Computed values

formula & space group & system & method & remark & result & experimental value \\
\hline
Er2Pt intermetallic & Pnma, no. 62 & - & r²SCAN & - & electrons per atom (filled shells, Er 5d) 2.1; band centre from the Fermi level (filled shells, Er 5d) -2.13 eV; electrons per atom (filled shells, Pt 5d) 8.9; band centre from the Fermi level (filled shells, Pt 5d) -3.74 eV & - \\
Cu2VS2 & P2/m & - & r2SCAN+rVV10 & - & volume 16 Å³ per atom & - \\
LaAuSn & P63mc & - & r²SCAN & - & bulk modulus 73 GPa & - \\
3R-copper(I) aluminate & - & - & r2SCAN+U & - & bulk modulus 185 GPa & bulk modulus 200 GPa (high-pressure X-ray diffraction) \\
TiIr3Ga2 intermetallic & Cmmm, no. 65 & - & r²SCAN & - & magnetic moment 0.2 μB per atom & - \\
ZnTe & F-43m & Ru substituting for Zn, 1 in 16 & HSE & - & calculated widest gap near the Fermi level 1.389 eV; calculated gap between filled and empty levels 0.000 eV; net spin moment of the cell 2 μB; largest spin moment on one atom 1.681 μB & undoped ZnTe (cubic, F-43m): band gap 2.26 eV (300 K) \\
YNbPt2Sn2 intermetallic & Pmn2_1, no. 31 & - & r²SCAN & - & elastic constant (C11) 222 GPa; elastic constant (C12) 85.2 GPa; elastic constant (C13) 95.6 GPa; elastic constant (C22) 206 GPa; elastic constant (C23) 90.2 GPa; elastic constant (C33) 208 GPa & - \\
Sc6Ru2Bi & Immm & - & r²SCAN & - & absorption of a small sphere in water (400 to 700 nm) 14 μm²/μm³; absorption of a small sphere in water (700 to 1350 nm) 5.0 μm²/μm³ & - \\
W2ReGa intermetallic & P4/nmm, no. 129 & - & r²SCAN & - & formation energy -0.1 eV per atom & - \\
lanthanum bismuth oxide (La2BiO2) & I4/mmm, no. 139 & (102) face & r2SCAN+rVV10 & - & work function 3.1 eV & - \\
Tb2Sn2O7 & Fd-3m & - & r²SCAN & - & rms displacement along one axis at 0 K (Tb) 0.032 Å; rms displacement along one axis at 0 K (Sn) 0.028 Å; rms displacement along one axis at 0 K (O) 0.054 Å & - \\
strontium copper sulfide (Sr2CuS3) & Immm, no. 71 & - & r²SCAN & - & daylight through a 10 nm film 82 %; width of hyperbolic range 1.36 eV; mean interband ε2 from 800 to 2500 nm 0.28 & - \\
TaNb6Rh2 intermetallic & C2/m, no. 12 & - & r²SCAN & - & width of hyperbolic range 0.00 eV; mean interband ε2 from 800 to 2500 nm 78 & - \\
strontium yttrium sulfide (SrY2S3) & Immm, no. 71 & - & r²SCAN & - & plasma frequency 4.97 eV; rms Fermi velocity 7.90 ×10⁵ m/s; resistivity times mean free path 16.0 ×10⁻¹⁶ Ω m²; lowest plasma frequency 4.37 eV; highest plasma frequency 5.32 eV; resistivity times mean free path along best axis 13.7 ×10⁻¹⁶ Ω m² & - \\
NbW4Cr5 intermetallic & P4/mmm, no. 123 & - & LDA & - & volume 13 Å³ per atom & - \\
(110)-oriented Hg3Se2S surface & Cc, no. 9 & Se-terminated, with Hg, Se and Hg beneath and, on the other side, Hg-terminated, with Se, Hg and S beneath & r2SCAN+rVV10 & - & mean surface energy 0.41 J/m²; mean tensile surface stress averaged over directions 0.1 N/m & - \\
Sr4AsBiO & I4mm, no. 107 & on the lattice of Sr4PBiO & r²SCAN & - & lowest optical phonon at the zone centre (negative if imaginary) 63.09 cm⁻¹; mean electronic relative permittivity 7.348; long-wavelength refractive index (mean over directions) 2.711 & - \\
rubidium gold selenide (Rb6Au2Se) & Immm, no. 71 & (015) face & r2SCAN+rVV10 & - & surface energy 0.2 J/m² & - \\
HfWMn2 intermetallic & Fm-3m, no. 225 & - & r²SCAN & - & mean Bader charge (Hf) 1.38 e; mean Bader charge (W) -0.32 e; mean Bader charge (Mn) -0.53 e & - \\
barium terbium sulfide (BaTb2S4) & Pnma, no. 62 & at 300 K & r2SCAN+rVV10 & - & frequency below which heat is carried in 100 nm grains (50%) 58 cm-1; frequency below which heat is carried in 100 nm grains (90%) 111 cm-1 & - \\
In2BiS & R-3m & - & GGA-PBEsol & - & lowest optical phonon at the zone centre (negative if imaginary) 71.85 cm⁻¹ & - \\
neodymium yttrium chloride (NdYCl3) & C2/m, no. 12 & - & r2SCAN+rVV10 & - & distance to the next valence band 0.16 eV & - \\
melt-quenched amorphous 68.6SnO2-18.3In2O3-13GeO2 (mol%) & - & - & r2SCAN+rVV10 & a learned potential made the glass; this method failed its lab check; its conductivities tend to be low & Allen-Feldman thermal conductivity (600 K) 0.882 W/(m K) & - \\
Zn3Al intermetallic & P4/mmm, no. 123 & - & r²SCAN & - & formation energy 0.0 eV per atom & - \\